First-principles data

According to revPBE0+SOC, CdThNAs (space group R-3m) has a volume per atom of 21.1 Å^3/atom.
Experiment gives CeRbS2 (R-3m) a volume of 29.77 Å³/atom (293 K, diffraction). According to r²SCAN+rVV10, CeRbS2 (space group R-3m) has a volume per atom of 29.6 Å^3/atom.
According to HSEsol+SOC, CrMo3Hf2 (space group R-3m) has a volume per atom of 16.6 Å^3/atom.
At the r²SCAN level, BeLi2Cl4 (space group Pnma) shows a volume per atom of 18.8 Å^3/atom.
As measured, NiLa2O4 (P42/ncm) has a volume of 13.51 Å³/atom (diffraction). According to HSE, NiLa2O4 (space group P4_2/ncm) has a volume per atom of 13.6 Å^3/atom.
According to PET-OMat-S+D3(BJ) (machine-learned potential), C4H20B4Cl2N2O6 (space group P-1) (at 1 gigapascals) has a volume per atom of 8.9 Å^3/atom.
At the GGA-PBEsol level, SnMoO4 (space group P2_13) (under biaxial strain of +3% in the (001) plane) shows a volume per atom of 16.8 Å^3/atom.
At the PET-MAD-S 1.6 (machine-learned potential) level, Ru5WSc4 (space group P4/mmm) shows a volume per atom of 16.1 Å^3/atom.
At the r²SCAN level, Pb3C2Ge (space group Cm) shows a volume per atom of 22.6 Å^3/atom.
According to HSE, Ba2TaGaAs4 (space group I-4) has a volume per atom of 30.1 Å^3/atom.
At the PET-MAD-S 1.6 (machine-learned potential) level, InZnMo4C2 (space group P-6m2) shows a volume per atom of 14.1 Å^3/atom.
According to EAM (force field), NiCo4 (space group Immm) (under biaxial strain of -1% in the (100) plane) has a volume per atom of 11.5 Å^3/atom.
According to HSE, AlPd2La (space group R-3m) has a volume per atom of 20.9 Å^3/atom.
At the GGA-PBEsol level, MoW5Ir4Ni2 (space group Cm) (+2.4% biaxial strain in the (001) plane) shows a volume per atom of 14.6 Å^3/atom.
At the r²SCAN level, YSmNCl3 (space group C2/m) shows a volume per atom of 23.8 Å^3/atom.
According to r²SCAN+rVV10, PbSrS2 (space group P4/mmm) has a volume per atom of 26.7 Å^3/atom.